## HfSn4S6Se4 (P3m1, #156)
r²SCAN+D3(BJ)-ATM results
electron effective mass: 0.46 m_e

## simple cubic silicon, started as R-3m
rev-vdW-DF2 results
volume: 16.3 Å³/atom
lab value: Si (Fd-3m): volume 20.02 Å³/atom (298 K, diffraction)

## Sr2YPaAs4 (P2/m, #10)
r²SCAN+rVV10 shifted to the HSE06 gap results
calculated onset above band gap: 0.15 eV
onset of direct absorption at 10 per μm: 1.49 eV
direct absorption at 589 nm: 33 per μm
efficiency of an ideal solar cell 0.5 μm thick by direct absorption: 21.5 %

## Ag5Au6Al (Cmmm, #65)
DFT-r2SCAN results
elastic constant (C44): 41.6 GPa
elastic constant (C55): 44.4 GPa
elastic constant (C66): 25.1 GPa

## AgGa4Al (C2/c, #15)
DFT-r2SCAN results
width of hyperbolic range: 0.00 eV
mean interband ε2 from 800 to 2500 nm: 87

## Sc2NiZn16 (R3m)
DFT-r2SCAN results
resistivity times mean free path along worst axis: 21.2 ×10⁻¹⁶ Ω m²

## SrVMoO6 (P1, #1), at 300 K
r²SCAN+U results
lattice thermal conductivity within one 100 nm grain (a): 3.0 W/(m K)
lattice thermal conductivity within one 100 nm grain (b): 2.9 W/(m K)
lattice thermal conductivity within one 100 nm grain (c): 1.5 W/(m K)

## SrSnSe2 (Cm, #8)
r²SCAN+rVV10 results
remark: has imaginary modes; without LO-TO splitting
highest zone-center phonon: 162 cm-1

## Sr2RhGa6 (P-3m1)
DFT-r2SCAN results
unscreened plasma energy of free electrons: 4.06 eV
least unscreened plasma energy over polarisations: 4.01 eV
lowest plasmon: 13.10 eV
plasmonic quality −ε1/ε2 at 633 nm: 0.66
sunlight absorbed by an opaque piece: 33 %
daylight through a 10 nm film: 26 %

## strontium phosphide (I-42d, #122), at 300 K
r²SCAN+rVV10 results
frequency below which heat is carried in 100 nm grains (50%): 38 cm-1
frequency below which heat is carried in 100 nm grains (90%): 88 cm-1

## SrPtSn2Ge (I4mm, #107)
DFT-r2SCAN results
mean Bader basin volume (Sr): 19.9 Å³
mean Bader basin volume (Pt): 28.0 Å³
mean Bader basin volume (Sn): 24.6 Å³
mean Bader basin volume (Ge): 23.9 Å³

## Y3Ag4Si4 (Immm, #71)
DFT-r2SCAN results
mean interband ε2 from 800 to 2500 nm: 30

## Ba2GaO3 (P63mc)
DFT-r2SCAN results
volume: 18.8 Å³/atom

## CrHf3N3 (P4/mmm, #123), double counting: following, bands: pbesol, kelvin: 600
PBEsol+DMFT at 600 K results
magnetic ions' share of the states at the poorer edge of the gap by DMFT, taken as 0 if there is no gap or a wide band sets it: 0.00 %

## Nb6CoAl2 (P-62m, #189)
DFT-r2SCAN results
nearest neighbours (Nb–Co): 2.47 Å
nearest neighbours (Nb–Al): 2.75 Å

## ordered AlSb0.25As0.75 (P-43m, #215), Al 2p, reference: aluminium, in space group 225
DFT-r2SCAN results
binding energy from the valence band top: 72.79 eV
binding energy shift: 0.09 eV
initial state part of the shift: -0.48 eV
screening part of the shift: 0.57 eV